Simulation summary

Eu6PoO12 (R-3, No. 148)
functional: DFT-r2SCAN
mean Bader charge (Eu): 2.07 e
mean Bader charge (Po): 2.96 e
mean Bader charge (O): -1.28 e

yttrium oxynitrate (Pcca, No. 54), (010) surface, top layer O, then N
functional: r²SCAN+rVV10
cleavage energy: 22.8 meV/Å²
tensile surface stress averaged over directions: 0.7 N/m

Sr3O5C (I4/mcm, No. 140), p-type conduction
functional: r²SCAN with spin–orbit coupling
highest power factor over relaxation time (with a coefficient of at least 100 microvolt per K, 300 K): 17 ×10¹⁰ W/(m K² s)

VBe2TlF8 (R-3, No. 148)
functional: DFT-HSE06
calculated band gap: 3.8 eV

TaSnF6 (Fm-3m, No. 225)
functional: PET-OMat-S (machine-learned potential)
remark: without LO-TO splitting
highest zone-center phonon: 520 cm-1

Pr7Pt3 (P63mc)
functional: DFT-r2SCAN
states at Fermi level with spin-orbit coupling: 1.10 per eV per atom

Ag2GeSe2S (Cmc2_1, No. 36), (100) surface
functional: DFT-r2SCAN
surface ionization energy: 5.6 eV

HgAs2O6 (P-31m, No. 162), conduction electrons
functional: r²SCAN with spin–orbit coupling
Seebeck coefficient at 600 K (doping 1e+18 per cm³): -394 μV/K
Seebeck coefficient at 600 K (doping 1e+19 per cm³): -205 μV/K
Seebeck coefficient at 600 K (doping 1e+20 per cm³): -66 μV/K

P-6m2 MoC(10-10) on P4mm BaTiO3(100)
functional: r²SCAN+rVV10
remark: this method failed a lab check: work of separation
work of separation: 1.39 J/m²

indium(I) tetrafluoroborate (Pnma, No. 62)
functional: DFT-r2SCAN
isochoric specific heat at 298 K: 0.546 J/(g K)

Ho2BaO4 (Pnma, No. 62), (001) surface
functional: r²SCAN+rVV10
remark: 4f levels left out
surface semilocal electron affinity: 1.35 eV
surface semilocal ionisation energy: 5.12 eV

ZnLa12Si5 (Immm, No. 71)
functional: DFT-r2SCAN
mean Bader charge (La): 0.83 e
mean Bader charge (Zn): -1.81 e
mean Bader charge (Si): -1.63 e

AlY3O6 (Cmc2_1, No. 36), conduction electrons
functional: HSE06 with spin–orbit coupling
Seebeck coefficient at 300 K (doping 1e+18 per cm³): -417 μV/K
Seebeck coefficient at 300 K (doping 1e+19 per cm³): -227 μV/K
Seebeck coefficient at 300 K (doping 1e+20 per cm³): -89 μV/K
Seebeck coefficient at 300 K (doping 1e+21 per cm³): -66 μV/K

Mo2DyCsO8 (P2/c, No. 13), (100) surface, top layer a half layer of Cs, then O, from the bulk band edges
functional: DFT-r2SCAN
remark: 4f levels left out
surface ionization energy: 5.2 eV

PtNi (I4_1/amd, No. 141)
functional: DFT-r2SCAN
density of states within about 0.2 eV of the Fermi level: 1.066 states/eV per atom
mean Fermi velocity: 3.144 10⁵ m/s
spin polarisation near the Fermi level: -67.32 %
largest spin moment on one atom: 0.884 μB
orbital moment of the most magnetic element: 0.005 μB
experiment: Ni0.5Pt0.5 (alloy, Fm-3m): ordered moment = 0.28 μB (for Ni, magnetic diffuse neutron scattering)

cubic arsenic trioxide
functional: r²SCAN+rVV10
gap slope with pressure: -11.1 meV/GPa
calculated gap slope with log volume: 0.16 eV
calculated least direct gap slope with log volume: 0.03 eV
hydrostatic bulk modulus: 14.6 GPa
experiment: bulk modulus = 7 GPa (synchrotron powder XRD equation of state)